DFT results

LaO4SrV [I4mm, #107] was studied in PBEsol, where its ρ equals 6.21 g/cm³ and its total density of states (TDOS) at E_F equals 0.23 per eV per atom.

Within PBEsol, hcp yttrium is found to have a c13 of 24.14 GPa, a c33 of 83.40 GPa, a c44 of 25.93 GPa, a Poisson's ratio (Voigt–Reuss–Hill average) of 0.239, a polycrystalline longitudinal elastic wave velocity v_l of 4.061 km/s and a polycrystalline shear wave velocity of 2.378 km/s. As measured, it has a C13 of 21 GPa (hcp, single crystal, 350 K), a C33 of 76.9 GPa (hcp, single crystal, 300 K), a C44 of 24.3 GPa (295 K, measured values compiled by Hearmon), a Poisson's ratio of 0.265 (derived from other measured elastic data), a longitudinal speed of sound of 4280 m/s, or 4.28 km/s (α) and a transverse speed of sound of 2.4 km/s.

CaO7Rb [Pm, #6] was studied in r²SCAN, where its maximum on-site magnetic moment equals 0.33 μ_B, its volume magnetization μ_0M equals 0.08 T and its ferromagnetic stabilization energy relative to the lowest competing magnetic order equals -5.5 meV per magnetic atom.

Within r²SCAN+U, CaCoO2 [P-42_1m, #113] is found to have a magnetic moment of 0.0 μB/atom.

Within r²SCAN, SbCN3 [R-3c] is found to have a V/N of 10 Å3/atom.

Within r²SCAN, Br3GeLi [R3c, #161] is found to have a V/N of 29 Å3/atom.

Cl6Li2NaTl [C2/m, #12] was studied in r²SCAN+rVV10, where its V/N equals 23 Å3/atom.

Within mBJ, BaO9Sr2Ti3 [P-3m1, #164] (under biaxial strain of -0.5% in the (0001) plane) is found to have a direction-averaged hole mass m_h (harmonic mean) of 1.346 m0.

Within r²SCAN, Al5Os4 [I4/mmm, #139] is found to have a magnetic moment of 0.0 μB/atom.

Within r²SCAN, BaMn2N2 [I4/mmm, #139] is found to have a largest principal effective mass of holes of 2.13 m0, a splitting between the top two valence bands at the VBM of 0.11 eV, a smallest vertical gap to the next band up among states near the conduction band edge of 0.53 eV and a minimum VB1–VB2 splitting over states near the VBM of 0.00 eV.

Within r²SCAN, LiVTe2 [C2/m] is found to have a ρ of 5.54 g/cm³, a decomposition energy ΔE_d (compound minus competing phases) of 22 meV per atom, a cohesive energy (E_coh) of 3.48 eV/atom and a total density of states (TDOS) at E_F of 0.31 per eV per atom.

2H-GaAgO2 [P63/mmc] was studied in PET-OMat-S (machine-learned potential), where its V/N equals 13 Å3/atom. In the lab, GaAgO2 (Pna21) shows a volume of 13.59 Å³/atom (293 K, diffraction).